Calculations on η2-CuAl (C2/m, No. 12) with r2SCAN yield a volume at 300 K of 13.88 Å³/atom, a density at 300 K of 5.41 g/cm³, a static bulk modulus of 126 GPa, a bulk modulus at 0 K of 123 GPa, a bulk modulus at 300 K of 119 GPa and a heat capacity at constant pressure at 300 K of 46.6 J/(mol K). In the lab, it shows a volume of 14.03 Å³/atom (diffraction), a density of 5.31 g/cm³ (η) and a heat capacity of 48.2 J/(mol K) (298 K).

Calculations on Sb2O(SO4)2 (P41212) with r2SCAN yield a vibrational entropy (50 K) of 38 J/(mol K), a vibrational entropy (100 K) of 98 J/(mol K), a vibrational entropy (200 K) of 198 J/(mol K), a vibrational entropy (298 K) of 277 J/(mol K), a vibrational entropy (600 K) of 454 J/(mol K) and a vibrational entropy (1000 K) of 604 J/(mol K).

Calculations on Mg₂Sc₆C (Fm3̄m, No. 225) with PBEsol yield a lowest optical phonon at the zone centre (negative if imaginary) of 57.70 cm⁻¹, a mean linear thermal expansion coefficient at 300 K of 9.263 10⁻⁶/K, a mean Grüneisen parameter at 300 K of 0.960, a heat capacity at constant pressure at 300 K of 212.22 J/(mol K) and an entropy at 298.15 K of 257.22 J/(mol K).

Calculations on Cu₄Au₃Zn₄ (Immm, No. 71) with r2SCAN yield an energy above hull of 20 meV/atom, a cohesive energy of 3.02 eV/atom, a states at Fermi level of 0.25 per eV per atom, an unenhanced Sommerfeld coefficient of 6.5 mJ/(mol K²), a density of 12.03 g/cm³ and a formation energy with spin-orbit coupling of -0.143 eV/atom.

With r2SCAN, we obtain for LiNpRh2 (P4/mmm) an energy above hull of 0.0 meV/atom, a cohesive energy of 4.73 eV/atom, a states at Fermi level of 0.62 per eV per atom, an unenhanced Sommerfeld coefficient of 5.84 mJ/(mol K²), a density of 11.59 g/cm³ and a formation energy with spin-orbit coupling of -0.550 eV/atom.

With r2SCAN, we obtain for Ni₂Al₃ with 1/8 substitution of Ni atoms by Ag and 5/12 substitution of Al atoms by In (remark: it fails the test of stability) a volume change on forming from the elements of -6.23 %, a heat of formation of -0.3801 eV/atom and an energy above competing phases of 0.1000 eV/atom.

With r2SCAN, we obtain for ThCu₂ (P6/mmm, No. 191) an energy above hull of 0.0 meV/atom, a cohesive energy of 4.76 eV/atom, a states at Fermi level of 0.61 per eV per atom, an unenhanced Sommerfeld coefficient of 4.32 mJ/(mol K²), a density of 10.36 g/cm³ and a formation energy with spin-orbit coupling of -0.196 eV/atom.

Calculations on amorphous 61.2SiO₂-9.3Al₂O₃-17.5GeO₂-12ZrO₂ (mol%) with r2SCAN+rVV10 (remark: a learned potential made the glass) yield a vibrational entropy at 300 K of 1.86 k_B per atom and a zero-point energy of 94.1 meV/atom.

Calculations on CaLaMg₂ (P4/mmm, No. 123) with r2SCAN yield an energy above hull of 28 meV/atom, a cohesive energy of 2.45 eV/atom, a states at Fermi level of 0.92 per eV per atom, an unenhanced Sommerfeld coefficient of 8.64 mJ/(mol K²) and a density of 2.98 g/cm³.

Calculations on YPtNi (Imma) with PBEsol+DMFT yield an electronic heat capacity coefficient γ of 4.440 mJ/(mol K²).

Calculations on Ti₄ZnInO₂ (P6̄m2, No. 187) (-1.2% biaxial strain in the (10-10) plane) with PBEsol+DMFT yield an electronic heat capacity coefficient γ of 20.016 mJ/(mol K²).

With r2SCAN, we obtain for Sr2Bi2O5 (Pnma) a vibrational entropy (50 K) of 32.4 J/(mol K), a vibrational entropy (100 K) of 90.0 J/(mol K), a vibrational entropy (200 K) of 187.2 J/(mol K), a vibrational entropy (298 K) of 259.2 J/(mol K), a vibrational entropy (600 K) of 402.3 J/(mol K) and a vibrational entropy (1000 K) of 513.9 J/(mol K). When Sr2Bi2O5 (phase not stated) is measured, the standard entropy is 261.2 J/(mol K) (298.15 K, low-temperature heat capacity).

Calculations on CrRhPtPd (P4mm, No. 99) (-1.5% biaxial strain in the (100) plane) with PBEsol+DMFT yield an electronic heat capacity coefficient γ of 15.492 mJ/(mol K²).

Calculations on the (100) surface of MgCo₂B₂ (I4/mmm, No. 139) (3.4 Å film) with PBEsol+DMFT yield an electronic heat capacity coefficient γ of 9.870 mJ/(mol K²).

With r2SCAN, we obtain for La₂SiO₅ (C2/c, No. 15) a volume at 300 K of 15.60 Å³/atom, a density at 300 K of 5.14 g/cm³, a static bulk modulus of 70 GPa, a bulk modulus at 0 K of 69 GPa, a bulk modulus at 300 K of 68 GPa and a heat capacity at constant pressure at 300 K of 151.2 J/(mol K).

Calculations on NiGeSe (P2₁/c, No. 14) with r2SCAN yield an energy above hull of 0.0 meV/atom, a cohesive energy of 4.01 eV/atom, a states at Fermi level of 0.13 per eV per atom, an unenhanced Sommerfeld coefficient of 0.93 mJ/(mol K²) and a density of 6.98 g/cm³.